Computed values

We ran HSE06 with spin–orbit coupling on Ba4Bi2O [I4mm] and found that its Seebeck coefficient α at 300 K without doping is 101 uV/K, its Seebeck coefficient α at 600 K without doping is 63 uV/K and its Seebeck coefficient α at 900 K without doping is 41 uV/K.

We ran HSE06+BSE on SrAl2TiO6 (strontium aluminum titanium oxide) [R-3] and found that its binding energy of the first direct exciton is 1.540 eV, its energy of the first bright exciton is 3.784 eV and its BSE refractive index at 589 nm is 1.958.

We ran DFT (r2SCAN) on Cs3K3HgCl8 (cesium potassium mercury chloride) [R-3m] and found that its bandgap (r2SCAN, SOC not included) is 3.32 eV.

When Sc3NiGe2 (scandium nickel germanide) [Pnma] is calculated with DFT (r2SCAN), the net magnetization is 0.00 μ_B/atom.

When a Ti atom occupying a Hf lattice site in HfO2 (hafnium oxide) [Pca21] is calculated with PBE0, the E(1+/0) - E_VBM is 0.88 eV, the E(0/1−) - E_VBM is 4.11 eV and the E(1−/2−) - E_VBM is 5.61 eV.

When alpha-zirconium [P63/mmc] is calculated with DFT (r2SCAN), the compressional wave velocity vp is 4.81 km/s, the shear sound velocity is 2.51 km/s and the Debye temperature is 291 K. Measurements on it find a longitudinal speed of sound of 4.65 km/s (polycrystal, 293 K), a transverse speed of sound of 2250 m/s, or 2.25 km/s (hexagonal, 298 K) and a Debye temperature of 291 K (low-temperature value).

When InAl4N2As3 [I-4m2] is calculated with WC (remark: doubtful: it includes the strain energy of another functional's geometry), the formation enthalpy is -0.44 eV atom⁻¹.

We ran DFT (r2SCAN) on ZrTiBi [P4/nmm] and found that its calculated energy gap is 0.00 eV.

We ran DFT (LDA) on TiPt2S2Se4 [P-3m1] (remark: doubtful: it includes the strain energy of another functional's geometry) and found that its formation enthalpy is -0.70 eV atom⁻¹.

We ran r2SCAN+rVV10 on CaLaRh [P3m1] and found that its plasma frequency is 1.76 eV, its √⟨v_F²⟩ is 3.59 ×10⁵ m/s, its λ × ρ0 is 61.2 ×10⁻¹⁶ Ω m², its ħω_p,min is 1.72 eV, its ωp,max is 1.83 eV and its resistivity × MFP along the best axis is 53.6 ×10⁻¹⁶ Ω m².

We ran hybrid DFT (HSE06) on a S atom occupying an O lattice site in Y6SeO12 [R-3] (Wyckoff site 18f, x = 0.04, y = 0.18, z = 0.89) and found that its E(3+/2+) - E_VBM is 0.30 eV, its E_CBM - E(3+/2+) is 3.62 eV, its E(2+/0) - E_VBM is 1.58 eV and its E_CBM - E(2+/0) is 2.34 eV.

We ran hybrid DFT (HSE06) on Ni2Pt2SnSi [P4mm] and found that its calculated energy gap is 0.00 eV.

When the Mn-Zn compound MnZn2 [P6/mmm] is calculated with DFT (r2SCAN), the DOS(EF) is 0.30 per eV per atom.

When Ti2V(PO4)3 [R-3c] is calculated with r2SCAN+U shifted to the HSE06 gap, the calculated offset of the absorption onset above the band gap is 0.01 eV, the photon energy at which the direct absorption coefficient reaches 10 μm⁻¹ is 0.46 eV, the optical absorption coefficient for vertical transitions at a wavelength of 589 nm is 0.00 per μm and the ideal PCE at 0.5 μm absorber thickness (direct transitions only) is 4.0 %.

When K4TlF5 (potassium thallium fluoride) [Immm] is calculated with r2SCAN shifted to the HSE06 gap, the photon energy at which the direct absorption coefficient reaches 1 μm⁻¹ is 4.60 eV, the calculated offset of the absorption onset above the band gap is 0.00 eV, the photon energy at which the direct absorption coefficient reaches 10 μm⁻¹ is 5.39 eV, the optical absorption coefficient for vertical transitions at a wavelength of 589 nm is 0.00 per μm and the ideal PCE at 0.5 μm absorber thickness (direct transitions only) is 0.0 %.

We ran r2SCAN+rVV10 on Tl2NdSmS4 (thallium neodymium samarium sulfide) [P2/m] (remark: 4f levels left out) and found that its energy above the convex hull is 1 meV/atom, its ρ_calc is 6.34 g/cm^3 and its SOC-corrected formation energy is -1.658 eV atom⁻¹.

We ran r2SCAN+rVV10 on a tetragonal InGaAs2(100) [zincblende (110)]/triclinic Te3SeO8(001) stack and found that its work of interfacial separation is 0.232 J/m^2, its shortest film–substrate distance is 2.25 Å and its interface dipole potential step ΔV is 0.741 eV.

When the Ta-W-Mo compound TaW4Mo [P-3m1] is calculated with LAK, the formation enthalpy is -0.07 eV atom⁻¹.

We ran DFT (r2SCAN) on CoRh [P-3m1] and found that its mean atomic volume is 12.5 Å³/atom.

We ran DFT-PBEsol on delafossite CuAlO2 [R-3m] and found that its mean atomic volume is 9.9 Å³/atom. Experiment gives it a volume of 10.04 Å³/atom (diffraction).

When a (20-1) slab of Li2O2 (lithium peroxide) [C2/m] (terminated by Li over O, from the bulk band edges) is calculated with hybrid DFT (HSE06), the CBM depth below vacuum is 0.16 eV.

We ran DFT-PBEsol on Gd2Cu2S5 (gadolinium copper sulfide) [P42/m] and found that its softest optical mode frequency at q = 0 (negative if unstable) is 45.03 1/cm.

We ran DFT (r2SCAN) on the Rb-Cd-Pb compound Rb2CdPb [Cmcm] and found that its average electron effective mass is 0.54 m₀.

When cubic trivanadium silicide is calculated with DFT (LDA), the formation enthalpy is -0.51 eV atom⁻¹. Experimentally, it has a formation enthalpy of -37 kcal/mol, or -0.401 eV/atom (A15, 298 K).

When Ba2CdTeO6 [Fm-3m] is calculated with DFT-PBEsol, the calculated energy gap is 1.05 eV. Experimentally, Ba2CdTeO6 (I4/m) has a band gap of 3.3 eV (powder, diffuse reflectance).

We ran hybrid DFT (HSE06) on SrCrZr2N4 (strontium chromium zirconium nitride) [Cmcm] and found that its calculated energy gap is 0.00 eV.

When the V-Cu compound VCu [P4/nmm] (at a pressure of 16 GPa) is calculated with DFT (r2SCAN), the softest optical mode frequency at q = 0 (negative if unstable) is 181.0 1/cm.

When Fe4CoSn2 [R-3m] is calculated with MACE-MPA-0 (machine-learned potential), the softest optical mode frequency at q = 0 (negative if unstable) is 97.28 1/cm.

When the Cs-Rb-Ag-Bi compound Cs3RbAg2Bi2 [Pm] is calculated with DFT-PBEsol, the Voigt–Reuss–Hill shear modulus is 5.54 GPa, the Hill Young's modulus EH is 14.70 GPa, the νH is 0.327, the polycrystalline longitudinal elastic wave velocity vl is 1.953 km/s and the aggregate shear-wave velocity VS is 0.991 km/s.

We ran r2SCAN+rVV10 on Cs2HgOH [P21/m] and found that its hydrogen 1s occupation number per atom is 0.3 and its normalized first moment of the occupied H 1s projected density of states about EF is -7.19 eV.

We ran DFT (r2SCAN) on Ba2BiTaO6 (barium bismuth tantalum oxide) [R-3] (at a pressure of 15 GPa) and found that its calculated Eg (direct) is 2.599 eV. As measured, Ba2BiTaO6 (R-3) has a band gap of 3.2 eV (film, 40 nm, optical absorption).

We ran DFT (r2SCAN) on the Sc-Pd-Ga-Sn compound Sc2Pd4GaSn [R-3m] and found that its stiffness coefficient c11 is 201 GPa, its stiffness coefficient c12 is 115 GPa, its stiffness coefficient c13 is 97.0 GPa, its stiffness coefficient c33 is 224 GPa, its stiffness coefficient c44 is 22.1 GPa and its stiffness coefficient c14 is -15.2 GPa.